First-principles data

Formula & Symmetry & Case & Method & Result & measured \\
\hline
NaHg2GaF8 & P2/m & - & DFT-r2SCAN & DOS effective mass m$_d$* of the conduction band 0.51 mₑ; effective density of states in the conduction band at room temperature 9.2e+18 cm⁻³; E$_{CB2}$ − E$_{CB1}$ 2.75 eV; hole effective mass m$_h$* 4.7 mₑ; effective hole mass for density of states calculations 14 mₑ; valence-band effective DOS at room temperature 1.3e+21 cm⁻³ & - \\
monoclinic Fe$_2$(SeO$_3$)$_3$·H$_2$O & P2$_1$/c & - & r2SCAN+U & mean Bader charge on iron atoms 2.00 e; mean Bader charge on hydrogen atoms 0.63 e; mean Bader charge on selenium atoms 2.13 e; mean Bader charge on oxygen atoms -1.16 e & - \\
hexagonal Ba$_5$Ru$_2$O$_9$Cl$_2$ & P6$_3$/mmc & - & DFT-r2SCAN & Ba 5p electron count per atom (filled states) 5.9; normalized first moment of the occupied Ba 5p projected density of states about the VBM -11.63 eV; Ru 4d electron count per atom (filled states) 5.6; normalized first moment of the occupied Ru 4d projected density of states about the VBM -4.06 eV; O 2p electron count per atom (filled states) 5.1; normalized first moment of the occupied O 2p projected density of states about the VBM -2.65 eV & - \\
RbK4CuO2S & P4/mmm & - & DFT-r2SCAN & cell volume per atom 27.1 Å³ per atom & - \\
rhombohedral thallium bismuth sulfide & R$\bar{3}$m & - & DFT-PBEsol & cell volume per atom 26.1 Å³ per atom & volume = 26.59 Å³/atom (295 K, diffraction) \\
ScMgCo4 & F-43m & - & DFT-r2SCAN & interband contribution to ε$_2$ at 3 eV 12; interband contribution to ε$_2$ at 5 eV 6.7 & - \\
monoclinic La$_8$RuAg$_2$ & C2/m & - & DFT-r2SCAN & interband contribution to ε$_2$ at 3 eV 9.8; interband contribution to ε$_2$ at 5 eV 4.7 & - \\
monoclinic C$_5$H$_{18}$Cl$_3$N$_5$O$_3$RuS & P2$_1$ & - & r2SCAN+rVV10 & NN O–H separation 0.97 Å; NN N–H separation 1.02 Å; NN C–H separation 1.08 Å; NN C–N separation 1.34 Å; closest C–C contact distance 1.38 Å; NN O–S separation 1.46 Å & - \\
HfTiS6 & Pm & holes & HSE06 + spin-orbit coupling & (S²σ/τ)_max at room temperature 9.9 ×10¹⁰ W/(m K² s); (S²σ/τ)_max at T = 600 K 29 ×10¹⁰ W/(m K² s); (S²σ/τ)_max at T = 900 K 50 ×10¹⁰ W/(m K² s) & - \\
monoclinic Cu$_2$CdIn$_2$Se$_5$ & Cm & at 300 K & r2SCAN+rVV10 & lattice contribution to the thermal conductivity 4.5 W m-1 K-1; isotopically pure lattice thermal conductivity 4.5 W m-1 K-1; polycrystalline lattice thermal conductivity (100 nm grain size) 2.1 W m-1 K-1; lattice thermal diffusivity 2.8 mm²/s; isochoric heat capacity per unit volume 1.59 MJ/(m³ K); anharmonic linewidth/frequency (heat-capacity-weighted, %) 3.7 & - \\
cubic VRh$_2$Zn & Fm$\bar{3}$m & - & DFT-r2SCAN & interband contribution to ε$_2$ at 0.5 eV 73; interband contribution to ε$_2$ at 0.75 eV 47; interband contribution to ε$_2$ at 1 eV 28; interband contribution to ε$_2$ at 1.25 eV 28; interband contribution to ε$_2$ at 1.5 eV 29; interband contribution to ε$_2$ at 2 eV 27 & - \\
tetragonal La$_2$IrO$_5$ & I4/m & - & DFT-r2SCAN & stiffness coefficient c$_{11}$ 261 GPa; stiffness coefficient c$_{12}$ 106 GPa; stiffness coefficient c$_{13}$ 85.4 GPa; stiffness coefficient c$_{33}$ 174 GPa; stiffness coefficient c$_{44}$ 52.1 GPa; stiffness coefficient c$_{66}$ 68.4 GPa & - \\
orthorhombic EuAgTiO$_4$ & Pbcm & - & DFT-r2SCAN & volume magnetization μ$_{0M}$ 0.78 T; spin polarisation at the Fermi level 100 % & - \\
cubic HfZrMo$_4$ & F$\bar{4}$3m & - & DFT-r2SCAN & cell volume per atom 18.1 Å³ per atom & - \\
tetragonal VRh$_5$Zn$_2$ & I4/mmm & - & DFT-r2SCAN & width of the energy range where the principal components of Re ε differ in sign 0.00 eV; mean ε2 over 800–2500 nm (interband only, no Drude term) 71 & - \\
monoclinic CoHf$_2$O$_5$ & Cc & - & r2SCAN+U & ΔE$_f$ -3.16 eV per atom & - \\